Crystal & Space group & System & Functional & Remark & Result & observed \\
\hline
Ir4 Nb3 W1 & Pmmm & Nb_W + W_Nb antisite pair, charge: 0 & DFT-r2SCAN & - & E_f (close antisite pair) -0.05 eV & - \\
Hf3 In1 Zn2 & P4/mmm & +1% uniaxial strain parallel to [001] & DFT-HSE06 & - & min. optical phonon freq. at Γ (imag. as negative) 61.21 cm⁻¹ & - \\
La1 Sb1 Te1 & Pnma & - & r2SCAN+rVV10 & - & formation energy -1.50 eV per atom & - \\
Ca1 O21 P6 Ta2 & C2/m & V(Ca) & r2SCAN with HSE06 band edges & further charges may be stable & zero-phonon energy for electron capture at a centre of charge -1 2.09 eV; Franck-Condon shift d_FC for capture of an electron by a center of charge -1 1.37 eV; mean phonon energy ħω for electron capture at q = -1 106 meV; classical electron capture barrier ΔE_b (initial charge -1) 0.09 eV & - \\
Ga1 Mg1 O4 Rh1 & P4122 & - & DFT-r2SCAN & - & O 2p orbital occupancy per atom 5.1; occupied O 2p band centre relative to the VBM -4.37 eV & - \\
Sr(H2PO4)2 & P1 & - & r2SCAN with spin–orbit coupling & - & spin-splitting energy ΔE (VB) 1 meV; spin splitting of the conduction band 0.00 meV & - \\
Ba5 F2 N4 Pu1 & Amm2 & - & DFT-r2SCAN & - & ΔE_hull 17 meV atom⁻¹; atomisation energy per atom 4.55 eV per atom; density ρ 6.18 g/cc; formation energy with SOC -1.674 eV per atom & - \\
La1 Ru1 Sn3 & Pm-3n & - & DFT-r2SCAN & - & imaginary part of the dielectric constant due to interband transitions at 3 eV 16; imaginary part of the dielectric constant due to interband transitions at 5 eV 9.3 & - \\
C10H14B2Cl4N2O4Pt & P-1 & - & r2SCAN+rVV10 & - & ΔE_hull 195 meV atom⁻¹; atomisation energy per atom 4.75 eV per atom; density ρ 2.36 g/cc; formation energy with SOC -0.568 eV per atom & - \\
Ge3 Rh3 Ta1 & Pnma & - & DFT-r2SCAN & - & formation energy -0.52 eV per atom & - \\
BaMg2(PO4)2 & R-3 & - & DFT-r2SCAN & - & mean Bader atomic volume of barium 24.4 Å³; mean Bader atomic volume of magnesium 4.5 Å³; mean Bader atomic volume of phosphorus 2.8 Å³; mean Bader atomic volume of oxygen 14.8 Å³ & - \\
Pt2 Sb3 Sn1 & Pm & - & DFT-r2SCAN & - & mean Bader effective charge Q_B of Pt -0.99 e; mean Bader effective charge Q_B of Sn 0.70 e; mean Bader effective charge Q_B of Sb 0.43 e & - \\
C9H4MnN2O4 & P21/c & - & r2SCAN+rVV10 & - & valence-band separation E_v1 − E_v2 within the VBM spin channel 0.00 eV & - \\
(0 1 0) Cr2 Ir1 V8 surface & C2/m & terminated by Cr2 Ir1 V8 over Cr2 Ir1 V8 & DFT-r2SCAN & - & surface energy 3.00 J/m2 & - \\
GaVO4 & I-4 & electrons & HSE06 with spin–orbit coupling & - & thermoelectric power (TEP) at 300 K with doping of 1e+18 per cubic centimetre -579 μV/K; thermoelectric power (TEP) at 300 K with doping of 1e+19 per cubic centimetre -382 μV/K; thermoelectric power (TEP) at 300 K with doping of 1e+20 per cubic centimetre -194 μV/K; thermoelectric power (TEP) at 300 K with doping of 1e+21 per cubic centimetre -60 μV/K & - \\
Ag (100) (Fm-3m) on top of Lu2Si2O7 (110) (C2/m) & - & - & r2SCAN+rVV10 & this method failed a lab check: work of separation & work of interfacial separation 0.692 J/m2 & - \\
EuIr2B2 & Fddd & - & DFT-r2SCAN & - & magnetic moment on the europium atom 6.71 μB & - \\
O5 Pb1 Ti2 & Pmmn & - & DFT-r2SCAN & - & hole polaron binding energy (Fröhlich model) 192 meV; binding energy E_b of the Frohlich electron polaron 210 meV & - \\
Ba3 Ca1 Zn4 & P4/mmm & - & DFT-r2SCAN & - & L* value 81; a* -2; CIELAB b* -2; chroma C* 3 & - \\
MgMnP2O7 & P-1 & - & r2SCAN+U & - & Mg-site V_zz -1.63 ×10²¹ V/m²; Mg-site field-gradient asymmetry parameter 0.57; modulus of the magnesium nuclear quadrupole coupling e²Qq/h 7.87 MHz; frequency of the uppermost Mg NQR line 2.23 MHz; Mn-site V_zz 8.28 ×10²¹ V/m²; Mn-site field-gradient asymmetry parameter 0.66 & - \\
rutile FeF2 & - & - & r2SCAN+D4 & - & bulk modulus K 113 GPa & bulk modulus 100 GPa \\
Ge1 O3 Sr1 & Pm-3m & holes & r2SCAN with spin–orbit coupling & The undoped crystal's own electrons and holes change the coefficient by 10 μV/K or more up to 10¹⁹ per cm³ at 900 K, and the second set's often at heavier doping and lower temperature too. Those values hang on the gap, and on giving electrons and holes the same relaxation time. r2SCAN usually makes a gap too narrow. HSE06 gives these bands a gap of 2.01 eV & maximum S²σ/τ at 300 K 30 ×10¹⁰ W/(m K² s); maximum S²σ/τ at 600 K 64 ×10¹⁰ W/(m K² s); maximum S²σ/τ at 900 K 87 ×10¹⁰ W/(m K² s) & - \\
SrWN3 & P1 & - & r2SCAN with spin–orbit coupling & The undoped crystal's own electrons and holes change the coefficient by 10 μV/K or more up to 10¹⁸ per cm³ at 900 K, and the second set's often at heavier doping and lower temperature too. Those values hang on the gap, and on giving electrons and holes the same relaxation time. r2SCAN usually makes a gap too narrow. HSE06 gives these bands a gap of 1.92 eV & intrinsic carrier density at 600 K 1.9e+15 cm^-3; intrinsic carrier density at 900 K 2.2e+17 cm^-3 & - \\
Ca3 Mo2 O14 Si4 & C2/c & - & r2SCAN+U & - & formation energy -2.98 eV per atom & - \\
Cd1 Ge1 Na2 Se2 Te2 & C2 & constrained to the Ag2CdGeTe2Se2 lattice & DFT-r2SCAN & - & min. optical phonon freq. at Γ (imag. as negative) 25.68 cm⁻¹ & - \\
Cu2 Zn15 Zr2 & R-3m & - & DFT-r2SCAN & - & imaginary part of the dielectric constant due to interband transitions at 0.5 eV 80; imaginary part of the dielectric constant due to interband transitions at 0.75 eV 60; imaginary part of the dielectric constant due to interband transitions at 1 eV 35; imaginary part of the dielectric constant due to interband transitions at 1.25 eV 25; imaginary part of the dielectric constant due to interband transitions at 1.5 eV 23; imaginary part of the dielectric constant due to interband transitions at 2 eV 19 & - \\
Ag1 Ti4 & I4/mmm & - & optB86b-vdW & - & formation energy -0.01 eV per atom & - \\
Al2 B1 In1 P4 & P3m1 & - & DFT-r2SCAN & - & min. optical phonon freq. at Γ (imag. as negative) 59.78 cm⁻¹ & - \\
Rb2CuPdF6 & I4/mmm & - & r2SCAN+U & - & mean Bader atomic volume of rubidium 22.8 Å³; mean Bader atomic volume of copper 8.9 Å³; mean Bader atomic volume of palladium 14.1 Å³; mean Bader atomic volume of fluorine 13.4 Å³ & - \\
S1 Se3 Si2 & Cm & - & r2SCAN+rVV10 & - & Si-site V_zz 0.29 ×10²¹ V/m²; Si-site field-gradient asymmetry parameter 0.85; S-site V_zz -12.8 ×10²¹ V/m²; S-site field-gradient asymmetry parameter 0.68; modulus of the sulfur nuclear quadrupole coupling e²Qq/h 21.4 MHz; frequency of the uppermost S NQR line 11.5 MHz & - \\
Pd5 V2 & C2/c & - & DFT-PBEsol & - & electronic DOS in a window of about ±0.4 eV centered on the Fermi energy 1.058 states/eV per atom; spin polarisation near the Fermi level 8.24 %; largest single-site spin moment (m_max) 0.403 μB & - \\
Si-Ta-Y-O-N glass (cation ratio Si:Ta:Y = 67:24:9, N/(N+O) = 0.18) & - & - & DFT-r2SCAN & a learned potential made the glass & formation energy per atom -2.587 eV per atom & - \\